According to PBEsol, germanium (Ge) has an isobaric heat capacity Cp at T = 300 K of 23.22 J/(mol K) and a S(298.15 K) of 32.51 J/(mol K). In the lab, it shows a heat capacity of 22.5 J/(mol K) (diamond, 300 K) and a standard entropy of 31.08 J/(mol K) (diamond, 298 K).
According to PET-OMAD-S (machine-learned potential), zincblende beryllium telluride (BeTe) has an average linear CTE at 300 K of 7.019 ×10⁻⁶ K⁻¹, a mean Gruneisen parameter ⟨γ⟩ (300 K) of 0.798, an isobaric heat capacity Cp at T = 300 K of 41.26 J/(mol K) and a S(298.15 K) of 53.10 J/(mol K). Measurements on BeTe (F-43m) find a linear thermal expansion coefficient of 7.66 10⁻⁶/K (300 K, handbook value).